Simulation summary

## Cu3 P11 (space group No. 8)
r²SCAN results
electron Fröhlich coupling constant: 0.039
polaron binding energy for electrons: 1.1 meV
electron-polaron mass m_pol: 0.48 m_0
Fröhlich coupling constant α for holes: 0.039
polaronic binding energy of a hole: 1.1 meV
m_pol (holes): 0.43 m_0

## Al5 Ir3 La2 (space group No. 72)
r²SCAN results
NN Ir–Al separation: 2.50 Å
NN La–Al separation: 3.12 Å

## Ca1 Cu1 La1 S1 Se2 (space group No. 63), electrons
r2SCAN with spin–orbit coupling results
peak thermoelectric power factor per relaxation time at room temperature: 4.6 ×10¹⁰ W/(m K² s)
peak thermoelectric power factor per relaxation time at 600 K: 12 ×10¹⁰ W/(m K² s)
peak thermoelectric power factor per relaxation time at 900 K: 21 ×10¹⁰ W/(m K² s)

## ZrNiAuAl (space group P-6m2)
EAM (force field) results
frequency of the lowest Γ-point optical mode (negative values denote imaginary frequencies): 58.81 1/cm

## In2 Se1 Te1 (space group No. 8)
r2SCAN+D3(BJ) results
remark: doubtful: it relaxed to a cell whose proportions differ from the given one's by over 8%
formation enthalpy: -0.52 eV atom⁻¹

## In3 Rh2 (space group No. 164), at 4 GPa
HSE03 results
frequency of the lowest Γ-point optical mode (negative values denote imaginary frequencies): 110.4 1/cm

## amorphous Zn₀.₄₂Ge₀.₃Si₀.₂In₀.₀₈O₁.₅₄
r2SCAN+rVV10 results
remark: a learned potential made the glass
Cahill-Pohl lower limit to the thermal conductivity at room temperature: 0.90 W/m-K
high-T Cahill-Watson-Pohl minimum thermal conductivity: 0.99 W/m-K
longitudinal wave velocity: 4.78 km/s
transverse sound velocity: 2.51 km/s

## Pd1 Rh2 Zn3 (space group No. 65)
r²SCAN results
bulk modulus B: 184 GPa

## CaCd2P2 (space group P-3m1)
r²SCAN results
high-frequency dielectric constant: 9.91
ε_ionic: 10.2
index of refraction: 3.15
optical anisotropy Δn: 0.071
R (below Eg): 0.268
electronic polarisability: 20.0 Å³ per formula unit

## C1 Hf2 N2 Ta1 (space group No. 139)
PBEsol results
electronic density of states near the Fermi level (within about 0.2 eV): 0.263 states/eV per atom
intraband plasma frequency ωp (isotropic average): 7.323 eV
in-plane Drude plasma frequency: 8.484 eV
Drude ħω_p (c-axis component): 4.113 eV
directionally averaged resistivity–mean free path product: 8.725 10⁻¹⁶ Ω m²
ρλ figure of merit for basal-plane transport: 6.710 10⁻¹⁶ Ω m²

## C₁₅H₁₇N₃OS (space group No. 2)
r2SCAN+rVV10 results
formation enthalpy: -0.06 eV atom⁻¹

## skutterudite PrFe₄As₁₂, neutral native iron interstitial, 34-atom cell, μi = μi(pure element)
vdW-DF2 results
remark: doubtful: it includes the strain energy of another functional's geometry
formation enthalpy: 2.48 eV

## Fe5 Sc1 Ti4 (space group No. 123)
r²SCAN results
bulk resistivity times mean free path along the axis where the product is largest: 26.8 ×10⁻¹⁶ Ω m²

## I2 Nb1 S2 (space group No. 12)
r2SCAN+rVV10 results
electron effective mass along a direction 8° from [100]: 0.61 m_0
effective electron mass in the b direction: 1.2 m_0
electron effective mass me* at 8° from the (001) normal: 2.0 m_0

## As2 Be1 (space group No. 15)
HSE06 with spin–orbit coupling results
S (undoped, τ ∝ 1/DOS, 600 K): 593 μV/K
S (undoped, τ ∝ 1/DOS, 900 K): 356 μV/K

## NH₄C₂HO₄ (space group No. 14)
r2SCAN+rVV10 results
elastic stiffness C11: 38.2 GPa
elastic stiffness C12: 24.5 GPa
elastic stiffness C13: 29.0 GPa
elastic stiffness C22: 56.6 GPa
elastic stiffness C23: 19.6 GPa
elastic stiffness C33: 33.7 GPa

## Cd₃Al₂Si₃O₁₂ garnet
r²SCAN results
mean atomic volume: 10.3 Å^3/atom
expt.: volume 10.16 Å³/atom (diffraction)

## Sb3 Te1 Y4 (space group No. 47)
r2SCAN+rVV10 results
bulk modulus B: 67 GPa

## CdZn4SSe4 (space group I-4m2), neutral H interstitial, 30-atom cell, from the pure elements
r2SCAN+D4 results
remark: doubtful: it includes the strain energy of another functional's geometry
formation enthalpy: 2.38 eV

## Co1 Fe2 Ir3 (space group No. 65)
r²SCAN results
plasma frequency ωp: 2.03 eV
rms electron group velocity at EF: 2.20 ×10⁵ m/s
electrical resistivity times electron MFP: 34.1 ×10⁻¹⁶ Ω m²
ħω_p,min: 1.85 eV
plasma frequency along the direction where it is highest: 2.12 eV
ρ0λ along the best axis: 29.7 ×10⁻¹⁶ Ω m²

## titanium diboride/aluminum nitride (0001̄)
r2SCAN with HSE06 band edges results
remark: this method failed its lab check
Schottky barrier height for electrons: 0.34 eV
Schottky barrier height for holes: 5.27 eV

## B2 Na1 Pt6 Sr1 (space group No. 191)
r²SCAN results
Pt 5d orbital occupancy per atom: 9.0
occupied Pt 5d band center relative to the Fermi level: -3.60 eV
B 2p orbital occupancy per atom: 2.5
occupied B 2p band center relative to the Fermi level: -5.46 eV

## Pd1 Sn1 U1 (space group No. 194)
r²SCAN results
density of states at the Fermi energy: 0.46 per eV per atom

## Ag3 La1 P2 S8 (space group No. 15), nitrogen incorporated on the sulfur sublattice, at (0.14, 0.25, 0.31), Wyckoff 8f, defect E_form minimized over allowed chemical potentials
r2SCAN with HSE06 band edges results
E_f(q = +1, EF = E_VBM): 2.98 eV
E_f(q = 0, EF = E_VBM): 2.46 eV
E_f(q = -1, EF = E_VBM): 3.18 eV